Simulation summary

Q: What does PBEsol+DMFT at 600 K, paramagnetic give for cubic Nb1 O1 [Pm3̄m]?
A: The mass enhancement m*/m from DFT+DMFT is 1.13, the coefficient of the T-linear electronic heat capacity per formula unit in DMFT is 2.6 mJ/(mol K²), the DMFT local moment μ_loc (instantaneous) is 1.581 μ_B, the local magnetic moment at long times in dynamical mean-field theory is 0.12 μ_B and the DMFT gap in the paramagnetic phase is 0.0 eV.
Measurements on Nb1 O1 (Pm-3m) find a Sommerfeld coefficient of 2.48 mJ/(mol K²) (ordered defect NaCl) and a band gap of 0 eV (NaCl type, a metal, no gap).

Q: What does PBEsol+DMFT at 600 K, paramagnetic give for 413 MAX phase AlTi₄N₃?
A: The mass enhancement m*/m from DFT+DMFT is 1.18, the coefficient of the T-linear electronic heat capacity per formula unit in DMFT is 3.2 mJ/(mol K²), the DMFT local moment μ_loc (instantaneous) is 1.539 μ_B, the local magnetic moment at long times in dynamical mean-field theory is 0.07 μ_B and the DMFT gap in the paramagnetic phase is 0.0 eV.
Experimentally, it has a Sommerfeld coefficient of 8.08 mJ/(mol K²) and a band gap of 0 eV (a metal, no gap).

Q: What does PBEsol+DMFT at 600 K, paramagnetic give for layered perovskite Sr2MoO4 [I4/mmm]?
A: The mass enhancement m*/m from DFT+DMFT is 2.22, the coefficient of the T-linear electronic heat capacity per formula unit in DMFT is 15.2 mJ/(mol K²), the largest instantaneous local magnetic moment along one axis from DMFT is 1.90 μ_B, the largest long-lived local moment of the paramagnet along a single axis from dynamical mean-field theory is 0.99 μ_B and the DMFT band gap in the paramagnetic phase is 0.0 eV.
In experiments on it, the Sommerfeld coefficient is 11.97 mJ/(mol K²) (below 10 K, by heat-pulse calorimetry, on a polycrystal) and the band gap is 0 eV (a metal, no gap).